| formula | space group | case | method | remark | result | measured |
|---|---|---|---|---|---|---|
| AuBi | Fm-3m | - | r²SCAN+rVV10 | - | L* 92; CIELAB a* 0.00; CIE 1976 b* coordinate -2; CIELAB chroma 2 | - |
| Ti3O5(OH)2 | C2/m | cell and ions relaxed in r2SCAN+rVV10 | B3LYP | - | calculated smallest direct gap 5.08 eV | Ti3O5(OH)2 (layered trititanate, C2/m): band gap = 3.65 eV (nanostructure, UV-vis diffuse reflectance) |
| ScV2Ge | P42/n | - | DFT-r2SCAN | - | mass density 5.37 g/cc; decomposition energy (negative if stable) 201 meV/atom; cohesive energy 4.64 eV atom⁻¹; electronic DOS g(E_F) 0.54 per eV per atom | - |
| MgMn5Ti(PO4)6 | P1 | - | r²SCAN+U | - | formation energy relative to the convex hull 82 meV/atom; mass density 3.28 g/cc | - |
| Ba6TeSe3S2 | C2/m | - | r²SCAN+rVV10 | - | principal EFG component V_zz at the Te site 1.79 ×10²¹ V/m²; electric field gradient asymmetry η at the tellurium nucleus 0.25; principal EFG component V_zz at the S site -0.28 ×10²¹ V/m²; electric field gradient asymmetry η at the sulfur nucleus 0.67; S quadrupolar coupling constant C_Q (absolute value) 0.464 MHz; highest pure quadrupole resonance frequency of sulfur 0.249 MHz | - |
| Fe2Ir5Ni2 | C2/m | (110) facet, slab thickness = 10.6 Å | DFT-PBEsol | not the ground state | magnetic moment 0.64 μ_B/atom | - |
| L21 Ni2NbAl | - | - | revPBE | - | V/N 13.7 Å3/atom | - |
| Ba6IrIn2 | P21/c | - | DFT-r2SCAN | - | number of electrons outside the atoms per formula unit 0.24 | - |
| ordered MgTe0.5Se0.5 | P-4m2 | (112) facet | DFT-r2SCAN | - | surface energy per unit area 0.42 J m⁻² | - |
| BaAg2S2 | P-3m1 | S self-interstitial, Δμ at the growth limit of lowest defect ΔH_f | r²SCAN with HSE06 band edges | - | midgap formation energy 1.35 eV | - |
| RhPt4 | I4/m | (121) facet, top layer RhPt4, then RhPt4 | DFT-r2SCAN | - | magnetic moment within the atomic spheres of the uppermost Pt atoms 0.31 μB; magnetic moment within the atomic spheres of the uppermost Rh atoms 1.03 μB | - |
| tetragonal AgAlS2(101)/tetragonal ZnGeP2(101), lattice match 3 | - | - | r²SCAN+rVV10 | - | work of separation W_sep 1.24 J m⁻²; shortest interatomic distance across the interface 2.24 angstrom; interface dipole potential step 0.69 eV | - |
| C15H15NO3 | P21 | - | r²SCAN+rVV10 | - | average electron effective mass 15.00 m_0 | - |
| CoMn2TiO6 | R3 | for T = 300 K | r²SCAN+U | - | size of cubic forces relative to harmonic forces in per cent for classical thermal motion 15; percentage share of four-phonon interactions in the scattering of heat-conducting phonons 5; off-diagonal contribution to lattice thermal conductivity in percent 5 | - |
| Te2SO4F6 | P212121 | - | DFT-r2SCAN | - | NLO coefficient d_powder 0.79 pm/V; maximum SHG coefficient d for parallel pump and harmonic polarizations 1.08 pm/V; Miller's rule coefficient Δ 0.171 pm/V | - |
| MgYAuGa | F-43m | - | DFT-r2SCAN | - | minimum optical phonon frequency ω_min at the Γ point (imaginary modes negative) 83.06 cm⁻¹; electron-phonon coupling constant λ 0.433; electron mean free path (EMFP) at room temperature 9.318 nm | - |
| Na5TeO6 | C2/m | - | DFT-r2SCAN | - | Bader partial charge averaged over Na sites 0.87 e; Bader partial charge averaged over Te sites 3.37 e; Bader partial charge averaged over O sites -1.29 e | - |
| Sc12Cu6Ga | Im-3 | - | DFT-r2SCAN | - | calculated band-gap energy 0.00 eV | - |
| NaScS2 | P-3m1 | - | DFT (LDA) | - | minimum optical phonon frequency ω_min at the Γ point (imaginary modes negative) 132.3 cm⁻¹ | - |
| Ag3In3SnS8 | R-3m | - | DFT-r2SCAN | - | single-crystal elastic constant C11 122 GPa; single-crystal elastic constant C12 48.1 GPa; single-crystal elastic constant C13 42.0 GPa; single-crystal elastic constant C33 90.0 GPa; single-crystal elastic constant C44 11.1 GPa; single-crystal elastic constant C14 -2.2 GPa | - |
| Ra2In2O5 | Ima2 | N substituting for O, Wyckoff site 4b, x = 0.25, y = 0.65, z = 0.34 | r²SCAN with HSE06 band edges | - | (0/-) charge transition level above the VBM 1.68 eV; (0/-) charge transition level below the CBM 0.21 eV | - |
| KSrBe2(BO3)2F | P63/m | at 300 K | DFT-r2SCAN | - | lattice thermal conductivity (k_L) 2.4 W/(m·K); isotopically pure lattice thermal conductivity 2.4 W/(m·K); lattice thermal conductivity at a grain size of 100 nm 2.3 W/(m·K); phononic thermal diffusivity 1.1 mm²/s; constant-volume volumetric heat capacity ρc_v 2.29 MJ/(m³ K); heat-capacity-weighted mean anharmonic linewidth relative to frequency (%) 3.9 | - |
| SrMgNiGa | R3m | - | DFT-r2SCAN | - | principal EFG component V_zz at the Ga site 11.6 ×10²¹ V/m²; electric field gradient asymmetry η at the gallium nucleus 0.00; Ga quadrupolar coupling constant C_Q (absolute value) 48.1 MHz; highest pure quadrupole resonance frequency of gallium 24.0 MHz | - |
| Mo2Nb3N5 | P-6m2 | - | DFT-PBEsol | - | K_0 353 GPa | - |